Simulation summary

| formula | symmetry | case | theory | remark | theoretical bandgap [eV] | observed |
|---|---|---|---|---|---|---|
| tetragonal GaCoHf$_{4}$ | P4/nbm | - | r2SCAN meta-GGA | - | 0.00 | - |
| orthorhombic Ir$_{6}$TiMg$_{5}$ | Immm | - | HISS | - | 0.00 | - |
| orthorhombic InLa$_{3}$Se$_{2}$ | Immm | - | HSE06 hybrid DFT | - | 0.00 | - |
| monoclinic In$_{3}$PtNa$_{4}$O$_{8}$ | C2/m | - | HSE06 hybrid DFT | - | 2.22 | - |
| trigonal MgS | P3m1 | - | r2SCANh | - | 4.71 | - |
| Ga2ScAlO6 | C2/m | - | GW (G0W0 from HSE06) | - | 4.31 | - |
| hexagonal Zr$_{4}$GaC$_{2}$Bi | P$\bar{6}$m2 | - | r2SCAN meta-GGA | - | 0.00 | - |
| hexagonal PtB | P6$_{3}$/mmc | - | HSE06 hybrid DFT | - | 0.00 | - |
| C7H11N3O3 | P-1 | - | r2SCAN+rVV10 | - | 2.12 | - |
| trigonal ScFe$_{2}$F$_{9}$ | P$\bar{3}$m1 | - | HSE06 hybrid DFT | - | 5.71 | - |
| Rb2AgPS4 | P-1 | - | r2SCAN+rVV10 | - | 2.68 | band gap 2.6 eV (298 K, diffuse reflectance) |
| trigonal Cu$_{2}$AcLaGe$_{2}$ | P$\bar{3}$m1 | - | r2SCAN meta-GGA | - | 0.00 | - |
| rhombohedral TaMn$_{3}$Na$_{3}$Se$_{8}$ | R$\bar{3}$m | - | HSE06 hybrid DFT | - | 0.00 | - |
| AgZnInTe3 | Cm | - | HSE06 hybrid DFT | - | 0.97 | - |
| orthorhombic RhMnLa$_{2}$Si$_{4}$ | Amm2 | - | HSE06 hybrid DFT | - | 0.00 | - |
| monoclinic FeMnSe$_{4}$ | C2/m | - | HSE06 hybrid DFT | - | 0.00 | - |
| orthorhombic CuNaF$_{4}$ | Cmc2$_{1}$ | - | HSE06 hybrid DFT | - | 3.62 | - |
| triclinic SnB$_{2}$ZrS$_{3}$O$_{3}$ | P1 | same cell size and shape as PbB$_{2}$ZrS$_{3}$O$_{3}$ | HSE06 hybrid DFT | - | 2.85 | - |
| trigonal Ba$_{2}$H$_{3}$Br | P$\bar{3}$m1 | - | SCAN0 | - | 4.04 | - |
| tetragonal TaCrSr$_{2}$O$_{6}$ | P4/mcc | - | r2SCANh | not the ground state | 2.66 | - |
| monoclinic C$_{10}$H$_{6}$Ga$_{2}$F$_{4}$N$_{4}$ | C2/m | - | rVV10 | - | 3.68 | - |
| monoclinic Al$_{2}$Mg$_{2}$CaN$_{4}$ | Cm | - | GW (G0W0 from r2SCAN) | - | 3.70 | - |
| rhombohedral WLu$_{6}$O$_{12}$ | R$\bar{3}$ | - | HSE06 hybrid DFT | - | 4.32 | - |
| Hf3SnTe4 | I4mm | - | r2SCAN+rVV10 | - | 0.16 | - |